Simulation summary

full-Heusler Co2FeGe
functional: revPBE
formation energy: -0.15 eV/atom
observed: formation enthalpy -0.12 eV per atom (at 298 K, by direct synthesis calorimetry)

AuSbS2 (P-1)
functional: r²SCAN+rVV10
electron effective mass: 0.43 m_e

scheelite LuNbO4
functional: r2SCAN meta-GGA
hole Frohlich coupling: 4.12
hole polaron binding: 279 meV
hole polaron mass: 7.2 m_e
mean longitudinal polar phonon: 64 meV

witherite (BaCO3) (Pnma)
functional: r2SCAN meta-GGA
bulk over shear modulus: 2.32
longitudinal sound speed: 4.46 km/s
transverse sound speed: 2.33 km/s
mean sound speed: 2.61 km/s
Debye temperature: 313 K
minimum lattice thermal conductivity: 0.83 W/(m K)

LaYCo (P2_1/m)
functional: r2SCAN meta-GGA
electrons per atom (filled shells, Co 3d): 7.9
band centre from the Fermi level (filled shells, Co 3d): -1.62 eV

Zn2GaAsO6 (C2/c)
functional: r2SCAN meta-GGA
elastic constant (C44): 104 GPa
elastic constant (C55): 54.2 GPa
elastic constant (C66): 31.1 GPa
elastic constant (C15): 7.6 GPa
elastic constant (C25): 25.2 GPa
elastic constant (C35): -28.0 GPa

CrH2 (I4/mmm), (100) surface, ending in CrH2 over CrH2
functional: r2SCAN meta-GGA
outer atoms move out from slab middle (H): 0.04 Å
outer atoms move out from slab middle (Cr): -0.13 Å

Ir3S4 (C2/m)
functional: r2SCAN meta-GGA
plasma frequency: 1.43 eV
rms Fermi velocity: 2.85 ×10⁵ m/s
resistivity times mean free path: 72.5 ×10⁻¹⁶ Ω m²
lowest plasma frequency: 1.22 eV
highest plasma frequency: 1.64 eV
resistivity times mean free path along best axis: 57.4 ×10⁻¹⁶ Ω m²

BN (F-43m), Mg on B's site next to Mg on B's site
functional: r2SCAN meta-GGA
binding energy (positive if they attract) (Mg_B(0) + Mg_B(0) → Mg_B–Mg_B(0)): 0.36 eV
binding energy (positive if they attract) (Mg_B(-1) + Mg_B(0) → Mg_B–Mg_B(-1)): 0.31 eV
binding energy (positive if they attract) (Mg_B(-1) + Mg_B(-1) → Mg_B–Mg_B(-2)): -0.81 eV

BaMg2Ag4Zn (R-3m)
functional: r2SCAN meta-GGA
plasma frequency: 5.12 eV
rms Fermi velocity: 7.18 ×10⁵ m/s
resistivity times mean free path: 14.8 ×10⁻¹⁶ Ω m²
lowest plasma frequency: 3.70 eV
highest plasma frequency: 5.69 eV
resistivity times mean free path along best axis: 12.3 ×10⁻¹⁶ Ω m²

ZrGe2O6 (P42/mnm)
functional: G0W0 from r²SCAN, before the exciton
theoretical band gap by G0W0, before the exciton: 5.02 eV

Mg2TiRh4Sn (P4/mmm), Mössbauer signal from 119Sn nuclei
functional: r2SCAN meta-GGA
isomer shift against CaSnO3 or SnO2 (Sn): 1.25 mm/s
quadrupole splitting (Sn): -0.01 mm/s
field gradient Vzz (Sn): 0.133 ×10²¹ V/m²
field gradient's asymmetry (Sn): 0.00

Mg2TaN3 (C2/m), W on Ta's site
functional: HSE06 hybrid DFT
remark: further charges may be stable
transition level above valence band (+1/0): 1.80 eV
transition level below conduction band (+1/0): 0.34 eV
transition level above valence band (0/-1): 2.01 eV
transition level below conduction band (0/-1): 0.12 eV

YRuPdGe2 (I-4m2)
functional: r2SCAN meta-GGA
reflectance (450 nm): 39 %
reflectance (550 nm): 43 %
reflectance (633 nm): 58 %
reflectance (650 nm): 60 %

ordered InAs0.875P0.125 (F-43m), In 3d5/2 level
functional: HSE06 hybrid DFT
binding energy from the valence band top: 441.25 eV

Cr3PtN (Pm-3m)
functional: r2SCAN meta-GGA
remark: not the ground state; doubtful
lattice constant a: 3.807 Å
density: 10.98 g/cm³
mean distance to the nearest neighbour: 2.061 Å
mean distance from Pt to its 12 nearest neighbours: 2.692 Å
observed: a = 3.879 Å (experimental column of Table 9.1)

PbGdCuSe3 (Cmcm)
functional: r²SCAN+rVV10
field gradient Vzz (Cu): 1.08 ×10²¹ V/m²
field gradient's asymmetry (Cu): 0.65
quadrupole coupling size (Cu): 5.73 MHz
highest NQR line (Cu): 3.06 MHz

TiV2Ir (Ama2), (110) surface plane, 3.9 Å thin film
functional: r2SCAN meta-GGA
density of states within about 0.2 eV of the Fermi level: 1.172 states/eV per atom

C15H11ClO (P-1)
functional: r²SCAN+rVV10 shifted to the HSE06 gap
onset of direct absorption at 1 per μm: 3.16 eV
theoretical onset above band gap: 0.15 eV
onset of direct absorption at 10 per μm: 3.27 eV
direct absorption at 589 nm: 0.00 per μm
efficiency of an ideal solar cell 0.5 μm thick by direct absorption: 3.2 %

Zr3As2 (Pnma), As 3d level, reference: arsenic, in space group 166
functional: r2SCAN meta-GGA
binding energy from the Fermi level: 40.70 eV
binding energy shift: -1.00 eV
initial state part of the shift: -1.04 eV
screening part of the shift: 0.05 eV

CoRhF6 (C2)
functional: r²SCAN+U shifted to the HSE06 gap
refractive index at 589 nm (at 24° from c): 0.77
refractive index at 589 nm (along b): 0.45
refractive index at 589 nm (at 24° from a): 1.46

ordered Cd0.5Zn0.5SnSb2 (I-4)
functional: r2SCAN meta-GGA
bulk modulus: 45 GPa

K2CuCl (Cmcm)
functional: DFT-LDA
lowest optical phonon at the zone centre (negative if imaginary): 23.29 cm⁻¹

Sr2RhO3 (Immm)
functional: r2SCAN meta-GGA
electrons per atom (filled shells, Rh 4d): 7.6
band centre from the valence band top (filled shells, Rh 4d): -2.36 eV
electrons per atom (filled shells, O 2p): 5.2
band centre from the valence band top (filled shells, O 2p): -3.62 eV

monoclinic HfO2 (P2_1/c), Sc dopant on a Hf site next to a Sr dopant on a Hf site
functional: HSE06 hybrid DFT
net spin moment (charge -3): 0 μB

Cu2Ga2TeS3 (C2), F on Te's site
functional: r²SCAN with HSE06 band edges
transition level above valence band (+1/-1): 1.23 eV
transition level below conduction band (+1/-1): 0.54 eV

C20H28Cl2CoN8O12 (P-1)
functional: HSE06 hybrid DFT
theoretical band gap: 4.21 eV

La3ZnAlS7 (P6_3), Al vacancy
functional: HSE06 hybrid DFT
remark: further charges may be stable
transition level above valence band (+3/+1): 0.96 eV
transition level below conduction band (+3/+1): 2.35 eV
transition level above valence band (+1/-1): 1.39 eV
transition level below conduction band (+1/-1): 1.92 eV
transition level above valence band (-1/-3): 1.79 eV
transition level below conduction band (-1/-3): 1.52 eV

trigonal germanium dioxide (10-10)/InGaO3(0001) interface
functional: r²SCAN+rVV10
shortest distance across: 1.73 Å
interface dipole: 1.89 eV

a-Si0.57B0.19Al0.12Zr0.12O1.845
functional: r2SCAN meta-GGA
remark: a learned potential made the glass
static dielectric constant: 5.17

Ni2Pd3 (C2/c), j: 0.1, double counting: fixed, bands: pbesol, kelvin: 600
functional: PBEsol+DMFT at 600 K with J = 0.1 eV and a fixed double counting, paramagnetic
paramagnet's gap by DMFT: 0.0 eV
paramagnet's largest lasting local moment along one axis by DMFT: 0.71 μB
largest instantaneous local moment along one axis by DMFT: 1.03 μB

BaAuAl2 (Cmcm)
functional: r2SCAN meta-GGA
formation energy: -0.57 eV/atom